Simulation summary

RbCN [#59] | DFT-r2SCAN | volume per atom: 26.3 Å³ per atom
NbRh3Al2 [#123] | SevenNet-0 (machine-learned potential) | volume per atom: 14.3 Å³ per atom
SmSF [#166] | SevenNet-0 (machine-learned potential) | volume per atom: 20.6 Å³ per atom [measured: SmSF (P4/nmm): volume 17.18 Å³/atom (diffraction)]
CsRb2BiF6 [#146], under biaxial strain of -1% in the (0001) plane | DFT-HSE06 | volume per atom: 24.1 Å³ per atom
In2Al2P3As [#115] | mBEEF | volume per atom: 23.5 Å³ per atom
Sr2Zn [#140] | PET-MAD-S 1.6 (machine-learned potential) | volume per atom: 38.9 Å³ per atom
TaNiTe5 [#63] | r2SCAN+rVV10 | volume per atom: 26.7 Å³ per atom
Y6W0.5Te0.5O12 [#148], disordered solid solution | DFT-r2SCAN | volume per atom: 13.5 Å³ per atom
Hg3SSeTe [#44] | DFT-PBEsol | volume per atom: 29.4 Å³ per atom
Ge3C2 [I-4m2], at 2 GPa | r2SCAN+rVV10 | volume per atom: 14.1 Å³ per atom
B2PBi [#160] | AM05 | volume per atom: 16.0 Å³ per atom
Cs4CaPu3O12 [#229] | DFT-r2SCAN | volume per atom: 16.8 Å³ per atom
Rb2Bi(ClO4)5 [#2] | DFT-r2SCAN | volume per atom: 15.5 Å³ per atom [measured: volume 15.50 Å³/atom (diffraction)]
Na2ZnSnSe2S2 [#5] | DFT-r2SCAN | volume per atom: 26.5 Å³ per atom
InGa2Al3Sb6 [#156], under biaxial strain of -1% in the (11-20) plane | PET-MAD-S 1.6+D3(BJ) (machine-learned potential) | volume per atom: 29.3 Å³ per atom
Ag2CdGeSSe3 [#38] | DFT-r2SCAN | volume per atom: 25.5 Å³ per atom
Sr2MgPd4Sb3 [#115], under biaxial strain of +1.2% in the (100) plane | DFT-r2SCAN | volume per atom: 23.1 Å³ per atom
LiCuBeSnS4 [#7] | DFT-HSE06 | volume per atom: 19.1 Å³ per atom
CsHg2 [#74] | DFT-r2SCAN | volume per atom: 38.3 Å³ per atom
cubic calcium zirconium trioxide [#221] | vdW-DF-cx | volume per atom: 13.8 Å³ per atom [measured: volume 12.99 Å³/atom (diffraction)]
Sr2ScIn3O8 [#166] | DFT-HSE06 | volume per atom: 14.9 Å³ per atom
Al (aluminium) [#191] | DFT-PBEsol | volume per atom: 16.8 Å³ per atom [measured: Al (Fm-3m): volume 16.60 Å³/atom (diffraction)]
Ni4Au [#12] | DFT-PBEsol (remark: doubtful: it relaxed to a cell whose proportions differ from the given one's by over 8%) | volume per atom: 11.8 Å³ per atom
Sc2MgZn3 [P-3m1] | DFT-r2SCAN | volume per atom: 17.9 Å³ per atom